Calculated properties

1. AlN (aluminium nitride) (space group F-43m): r²SCAN ⟨ε_static⟩ 8.0, average polar optical phonon energy ħω_po 113 meV, mean phonon energy 66 meV; vs lab value: AlN (F-43m): static permittivity 8.07 (film, from the ellipsometric dielectric function)
2. chalcopyrite silver aluminum ditelluride: r²SCAN ⟨ε_static⟩ 9.4, average polar optical phonon energy ħω_po 30 meV, mean phonon energy 18 meV
3. CaTaO2N (calcium tantalum oxynitride) (space group Pmc21): r²SCAN ⟨ε_static⟩ 64.7, average polar optical phonon energy ħω_po 77 meV, mean phonon energy 43 meV
4. Cd4SeTe3 (space group Pmm2): r²SCAN ⟨ε_static⟩ 10.5, average polar optical phonon energy ħω_po 22 meV, mean phonon energy 13 meV